Compound  Space group  Case  expt.  Functional  Remark  Result
Hf$_4$PdPt$_3$  Pm, #6  -  -  r2SCAN  -  calculated band gap 0.00 eV
BaIn2Ga  Amm2  -  -  r2SCAN  -  Ba 5d PDOS at E$_F$ (states/eV/Ba atom) 0.50; In 5s PDOS at E$_F$ (states/eV/In atom) 0.067; In 5p PDOS at E$_F$ (states/eV/In atom) 0.26; Ga 4s PDOS at E$_F$ (states/eV/Ga atom) 0.078; Ga 4p PDOS at E$_F$ (states/eV/Ga atom) 0.37
C18H22Cl4N6O4Pt  P-1  -  -  r²SCAN+rVV10  -  Bader volume averaged over Pt sites 13.8 Å3; Bader volume averaged over C sites 9.4 Å3; Bader volume averaged over O sites 16.0 Å3; Bader volume averaged over N sites 11.5 Å3; Bader volume averaged over H sites 5.7 Å3; Bader volume averaged over Cl sites 30.7 Å3
A15 V$_3$Ge  -  ε = +1.5% along [110], all other strain components zero  unstrained V3Ge (Pm-3n): band gap = 0 eV (a metal, no gap)  BLYP  -  calculated band gap 0.00 eV
Sn2ClF3  P213  -  -  r2SCAN  -  energy above hull (E$_{hull}$) 0.0 meV per atom; crystal binding energy relative to isolated atoms 3.86 eV/atom; ρ 4.57 g cm⁻³; formation enthalpy with spin-orbit coupling -2.107 eV/atom
K$_3$PdH$_5$  P4/mbm, #127  negative charge carriers (e⁻)  -  HSE06 with spin–orbit coupling  -  peak thermoelectric power factor per relaxation time at 300 K 13 ×10¹⁰ W/(m K² s); peak thermoelectric power factor per relaxation time at 600 K 29 ×10¹⁰ W/(m K² s); peak thermoelectric power factor per relaxation time at 900 K 37 ×10¹⁰ W/(m K² s)
Fm-3m Ir2P(111) on Fm-3m ThO2(111)  -  -  -  r²SCAN+rVV10  this method failed a lab check: work of separation  work of separation W$_{sep}$ 1.46 J/m²
inverse perovskite Sr$_3$SbN  -  negative charge carriers (e⁻)  -  HSE06 with spin–orbit coupling  -  S at carrier concentration 1e+18 cm⁻³ and T = 900 K -506 μV/K; S at carrier concentration 1e+19 cm⁻³ and T = 900 K -355 μV/K; S at carrier concentration 1e+20 cm⁻³ and T = 900 K -174 μV/K
TiZn  Cmmm, #65  -  -  r2SCAN  -  ΔE$_f$ -0.23 eV/atom
Sr$_2$YCu$_2$CoO$_7$  Fmmm, #69  -  -  r²SCAN+U  -  effective density of states in the valence band at 300 K 1.1e+20 per cm³; spacing between the uppermost valence band and the next one of like spin 0.00 eV; energy distance to the opposite-spin VBM 0.02 eV
Sc6AsSe5  C2/m  -  -  r2SCAN  -  ρ 5.00 g cm⁻³; ΔE vs. competing phases 13 meV per atom; crystal binding energy relative to isolated atoms 5.11 eV/atom; density of states at the Fermi level 0.49 per eV per atom
CuAu$_2$GeP$_2$  P$\bar{1}$, #2  -  -  r²SCAN+rVV10  -  ΔE$_f$ -0.09 eV/atom
LaBi$_2$O$_4$Cl  P4/mmm, #123  -  -  r2SCAN  -  zz component of the Cl electric-field-gradient tensor in its principal axis system -0.79 ×10²¹ V/m²; EFG asymmetry parameter η at the Cl site 0.00; modulus of the chlorine nuclear quadrupole coupling e²Qq/h 1.56 MHz; highest Cl NQR frequency 0.778 MHz
CaCu$_2$GeSe$_4$  I$\bar{4}$2m, #121  -  -  r2SCAN  -  energy above hull (E$_{hull}$) 85 meV per atom; crystal binding energy relative to isolated atoms 3.71 eV/atom; ρ 4.81 g cm⁻³
Rh2Co  P-3m1  (10-10) surface, 9.1 Å film  -  r2SCAN  -  net spin moment 0.88 μ_B/atom
MgTa$_2$O$_6$  P321, #150  -  -  r2SCAN  -  net spin moment 0.00 μ_B/atom
K$_2$PdHg$_2$Cl$_8$  C2/m, #12  -  -  HSE06  -  ΔE$_f$ -1.15 eV/atom
ZrTiSe$_3$  C2/m, #12  -  -  r2SCAN  -  modulus of the titanium nuclear quadrupole coupling e²Qq/h 12.5 MHz; highest Ti NQR frequency 2.54 MHz
Sr$_2$Ru$_3$O$_8$  C2/m, #12  -  -  r²SCAN and HSE06  -  high-frequency dielectric constant 5.21; lattice contribution to the static dielectric constant 7.15; refr. index 2.28; n$_{max}$ − n$_{min}$ 0.643; reflectivity below the band gap 0.153; α$_{el}$ 25.1 Å³ per formula unit
BiMo$_2$S$_2$  P2$_1$/m, #11  -  -  r2SCAN  -  Im ε$_{inter}$ at ħω = 3 eV 18; Im ε$_{inter}$ at ħω = 5 eV 9.6
Mg$_3$Pt$_4$Sn  I4/mmm, #139  -  -  r2SCAN  -  L* 78; redness (a*) 4; CIELAB yellow-blue coordinate b* 2; C* value in CIELAB color space 5
CuNb$_{13}$O$_{33}$  C2/m, #12  native oxygen interstitial, in the growth environment that most promotes this defect  -  r²SCAN with HSE06 band edges  further charges may be stable; By its imaginary polar vibration the perfect crystal would distort at 0 K, and these numbers are for the undistorted form  formation energy at the VBM for charge state -2 3.75 eV
Ti$_{10}$NbW$_2$MoN$_{14}$  P1, #1  -  -  r2SCAN  -  volume 9.7 Å3/atom
Mn$_3$Pt  P$\bar{4}$m2, #115  -  -  r²SCAN with spin–orbit coupling  -  Pt orbital moment for magnetization along the c axis 0.016 Bohr magnetons; orbital contribution to the Pt magnetic moment with spins oriented along the a axis 0.025 Bohr magnetons